DFT (r2SCAN) predicts that Ge2IrPd in Pmc2_1 has a plasma frequency of 3.67 eV, an RMS Fermi velocity of 7.24 ×10⁵ m/s, a resistivity–mean free path product (ρλ) of 27.1 ×10⁻¹⁶ Ω m², a minimum plasma energy ħω_p of 2.58 eV, a largest principal plasma frequency of 5.02 eV and a product of bulk resistivity and mean free path (ρ0λ) along the optimal axis of 14.5 ×10⁻¹⁶ Ω m².

DFT (r2SCAN) gives largely disordered IrMg on amorphous HfO2 (remark: a learned potential made the glass; this method failed its lab check) a WF_eff of 4.072 eV.

r2SCAN with spin–orbit coupling predicts that C22H27CoO6Ti in P1 has a spin-orbit-induced spin splitting in the valence band of 0.00 meV and a conduction-band spin splitting of 0.00 meV.

PET-OMat (a learned potential that was trained on PBE), at its own relaxed structure and not DFT's predicts that chiolite Al3F14Na5 has an enthalpy of formation of -3.23 eV/atom. In experiments on it, the formation enthalpy is -7580 kJ/mol, or -3.57 eV/atom (298 K, thermochemical tables).

DFT-PBEsol gives Ca3MgSe4 in Imm2 an aggregate shear-wave velocity VS of 1.881 km/s and an elastic Debye temperature θD of 204.8 K.

DFT (r2SCAN) predicts that F7Na3Th in Cm has a Na–F nearest-neighbor distance of 2.23 angstrom and a Th–F nearest-neighbor distance of 2.25 angstrom.

r2SCAN+rVV10 gives Co4Ir2MoTa in Amm2 a mean density of states in a window of roughly ±0.4 eV centred on EF of 0.623 states/eV per atom, a degree of spin polarisation around EF of -23.49 % and a maximum spin magnetic moment on a single atom of 1.248 Bohr magnetons.

r2SCAN+rVV10 with HSE06 band edges gives F-43m AlAs(111)A on P-3m1 La2O3(0001) a VBM of the film relative to the substrate of 3.26 eV and a CBM of the film relative to the substrate of -0.04 eV.

DFT (r2SCAN) predicts that PrB3O6 in C2/c has a mean atomic volume of 10.3 A^3/atom. Experimentally, it has a volume of 10.23 Å³/atom (diffraction).

PET-OMat-S (machine-learned potential) predicts that Cd2Hg2MgTe5 in R3m (remark: without LO-TO splitting) has a top zone-centre optical mode of 248 1/cm.

DFT (r2SCAN) predicts that the (001) surface of Hg3Mg8PdS12 in P1 has a surface formation energy of 0.47 J m⁻².

r2SCAN+rVV10 gives Pb2RuTaO6 in P4/mmm a mean density of states in a window of roughly ±0.2 eV centred on EF of 0.215 states/eV per atom, a degree of spin polarisation around EF of -93.55 % and a maximum spin magnetic moment on a single atom of 0.778 Bohr magnetons.

DFT (r2SCAN) predicts that the (100) surface of O9Ti4Tl2 in C2/m has a surface formation energy of 0.13 J m⁻².

DFT (r2SCAN) predicts that AcIrO6Pd in P-31c has an electron effective mass in the ab plane of 9.3 m_0 and a me* along c of 33 m_0.

DFT (r2SCAN) predicts that AlIn3P4 in P-43m has an electron band mass of 0.15 m_0.

DFT (r2SCAN) predicts that Y2CoPt in Amm2 has a magnetic moment per atom of 0.00 μ_B/atom.

DFT (r2SCAN) predicts that AgAu4Ca2Zn3 in P-4m2 has a ħω_p (intraband, unscreened) of 5.34 eV, a lowest unscreened intraband plasma energy over electric-field directions of 4.79 eV, a lowest-energy plasmon of 8.15 eV, a plasmonic figure of merit −ε′/ε″ at 633 nm of 1.8, a solar absorptivity of the opaque material of 22 % and a visible light transmittance of a 10 nm film of 38 %.

r2SCAN+rVV10 shifted to the HSE06 gap gives NaLuSe2 in R-3m a direct-transition absorption onset at α = 1 × 10⁴ cm⁻¹ of 3.92 eV, a calculated absorption onset relative to the band gap of 1.21 eV, a direct-transition absorption onset at α = 10 × 10⁴ cm⁻¹ of 3.97 eV, an absorption coefficient at 589 nm from direct transitions of 0.00 per μm and a maximum theoretical PV efficiency for a 0.5-micrometer-thick absorber (direct absorption only) of 0.0 %.

DFT (r2SCAN) predicts that the (001) surface of AlCu in Pmma (outermost layer Al, subsurface Cu) has a mean of the two principal surface stresses (tension positive) of 2.4 N/m.

optB86b-vdW+SOC predicts that CaGe4LaRu4 in P4/mmm has a mean density of states in a window of roughly ±0.2 eV centred on EF of 0.505 states/eV per atom.

r2SCAN+rVV10 predicts that RhSe4V in Cm has a V–Se nearest-neighbor distance of 2.32 angstrom and a Rh–Se nearest-neighbor distance of 2.46 angstrom.

DFT (r2SCAN) gives Cu2NiPSe4 in P1 a mean atomic volume of 20.2 A^3/atom.

DFT (r2SCAN) gives Mg6O8Ti in Fm-3m (uniaxial strain ∥ [001]: +1.5%, transverse dimensions constant) a lowest zone-center optical phonon frequency (negative if imaginary) of 185.8 1/cm.

r2SCAN+rVV10 predicts that Ba2GeTe4 in Ama2 has a first-order pressure coefficient of the electronic gap of -124 meV/GPa, a calculated ∂Eg/∂(ln V) of 2.75 eV, a calculated derivative of the smallest direct gap with respect to ln V of 2.31 eV and a modulus of hydrostatic compression of 22.2 GPa.